DFT results

Formula, Space group, Case, Method, Remark, Result, experimental value
CsCl-type HfOs, -, -, DFT-r2SCAN, -, "ρph(300 K) along the best-conducting direction (r2SCAN) 4.02 uOhm cm; resistivity anisotropy ρ_max/ρ_min (r2SCAN) 1; phonon-limited resistivity at 77 K from the Ziman formula (r2SCAN) 0.60 uOhm cm; r2SCAN phonon-limited TCR at 300 K 0.36 % per K; τ_Drude (300 K, r2SCAN) 76.3 fs; r2SCAN plasma frequency 4.00 eV", -
Ba2ZnO2I2, "C2/m, #12", -, an optimally tuned hybrid (PBE-based), -, tuned fraction of short-range exact exchange 43.6 %; quadratic spread of the Wannier function used to tune the functional 2.69 Å², -
Ir2RhSi, "I4/mcm, #140", -, DFT-PBE, -, density 15.41 g cm⁻³; E_compound − E_competing phases 16 meV atom⁻¹; E_coh 6.69 eV atom⁻¹; electronic DOS g(EF) 0.61 per eV per atom, -
NiPtGe, "P4/nmm, #129", -, DFT-r2SCAN, -, density 13.31 g cm⁻³; E_coh 5.11 eV atom⁻¹; electronic DOS g(EF) 0.13 per eV per atom, -
HfSnS4, "I-4, #82", -, DFT-PBE, doubtful: it relaxed to a cell whose proportions differ from the given one's by over 8%, volume per atom 31.9 Å³ per atom, -
cesium tribromide (CsBr3), "R-3m, #166", -, DFT-r2SCAN, -, high-frequency dielectric constant ε∞ 3.52; lowest zone-center optical phonon frequency 51 1/cm; ω_max(Γ) with LO–TO splitting 232 1/cm, -
NbAsS2, R-3m, (0001) surface, r²SCAN+rVV10, -, WF 6.23 eV, -
B1 cesium fluoride, -, -, revTPSS, -, Voigt–Reuss–Hill shear modulus 9.75 GPa; Hill-averaged Young's modulus 24.82 GPa; elastic tensor component C11 37.55 GPa; elastic tensor component C12 8.61 GPa; elastic tensor component C44 7.44 GPa, "shear modulus 9.61 GPa (NaCl structure, polycrystal, 298 K, Voigt-Reuss-Hill average of single-crystal constants, from single-crystal elastic constants), Young's modulus 25.41 GPa (NaCl structure, polycrystal, 298 K, Voigt-Reuss-Hill average of single-crystal constants, from single-crystal elastic constants), C11 44.06 GPa (NaCl structure, single crystal, 298 K, adiabatic, ultrasonic), C12 15.4 GPa (rocksalt), C44 7.03 GPa (NaCl structure, single crystal, 298 K, adiabatic, ultrasonic)"
Zn2Ni7O10, "C2/m, #12", -, r²SCAN+U, -, density 6.43 g cm⁻³; E_compound − E_competing phases 63 meV atom⁻¹, -
Cs2TlGaF6, "Fm-3m, #225", -, DFT-r2SCAN, -, high-frequency dielectric constant ε∞ 2.56; lowest zone-center optical phonon frequency 48 1/cm; ω_max(Γ) with LO–TO splitting 525 1/cm, -
ScCuB4, "Cmmm, #65", -, DFT-PBE, -, K0 192 GPa, -
Ni3HgN, "Pm-3m, #221", -, DFT-r2SCAN, -, formation energy -0.02 eV atom⁻¹, -
rosiaite-type lead metaantimonate, -, -, DFT-HSE06, -, computed band gap Eg 3.34 eV, "optical gap 3.54 eV (taking the edge as indirect, at an unstated temperature, by diffuse reflectance, on a powder)"
β-V2O5, P21/m, -, r²SCAN+rVV10, -, volume per atom 11.0 Å³ per atom, V2O5 (Pmmn): volume 12.91 Å³/atom (diffraction)
Ti3Ta3Al2, "R32, #155", -, DFT-r2SCAN, -, minimum optical phonon frequency ω_min at the Γ point (imaginary modes negative) 72.72 1/cm, -
lithium fluorosilicate (Li2SiF6), "P312, #149", -, DFT-PBE, -, density 2.76 g cm⁻³; E_compound − E_competing phases 22 meV atom⁻¹; E_coh 4.73 eV atom⁻¹, "Li2SiF6 (hexagonal, P321): density 2.8 g/cm³"
SRO (SrRuO3), "Cmcm, #63", "neutral V_Ru center, 30 atoms/cell", DFT-PBE, -, average displacement of first-nearest-neighbor atoms away from the defect site 0.274 angstrom; maximum host-atom displacement 0.409 angstrom, -
sulvanite-type copper tantalum sulfide, "P-43m, #215", -, PBE+SOC, doubtful: it includes the strain energy of another functional's geometry, formation energy -0.62 eV atom⁻¹, -
RbSmSe2, R-3m, -, r²SCAN's bands with HSE06's correction to the gap (with spin-orbit coupling), 4f levels left out, computed fundamental gap including spin–orbit effects 2.49 eV, -
fluorite-type cobalt disilicide, "Fm-3m, #225", uniaxial [001] strain of -0.75%, PBE+rVV10L, -, minimum optical phonon frequency ω_min at the Γ point (imaginary modes negative) 327.3 1/cm, -
RbSrI3, R-3, -, r²SCAN+rVV10, -, K0 12 GPa, -
columbite-type ZrTi2O6, -, -, DFT-r2SCAN, without LO-TO splitting, highest-frequency Γ mode without LO–TO splitting 877 1/cm, -
HfMoRe, "Imma, #74", -, DFT-r2SCAN, -, net magnetic moment μ 0.00 μB per atom, -
strontium trisulfide (SrS3), "Pc, #7", -, "PET-OMAD, Reuss's bound at 300 K (on a structure that the potential relaxed and DFT didn't)", -, Reuss bulk modulus at 300 K from a machine-learning interatomic potential 31 GPa, -
L-antimony(III) oxyfluoride, -, -, "HSE06, on the structure from r²SCAN", -, high-frequency dielectric constant (HSE06) 3.55, -
TaC2, "P6/mmm, #191", -, revPBE, -, ab-plane ρ × λ 4.728 10⁻¹⁶ Ω m²; ρλ along the c-axis 4.255 10⁻¹⁶ Ω m², -
Ba2SnNbO6, "Fm-3m, #225", -, DFT-r2SCAN, -, formation energy -2.73 eV atom⁻¹, -
Na2PdO2, Immm, -, DFT-HSE06, -, computed min. direct gap 3.76 eV, -
lithium niobite (LiNbO2), "P63/mmc, #194", under biaxial strain of -1.5% in the (0001) plane, DFT-PBEsol, -, relative change in the (0001) interplanar spacing 0.557 %, -
V2WCN2, P3m1, -, DFT-PBE, -, computed band gap Eg 0.00 eV, -
SrPb(CO3)2, "R3m, #160", -, DFT-PBEsol, -, density 5.36 g cm⁻³, -
NiAgIn4, "I422, #97", -, DFT-PBEsol, -, volume per atom 19.8 Å³ per atom, -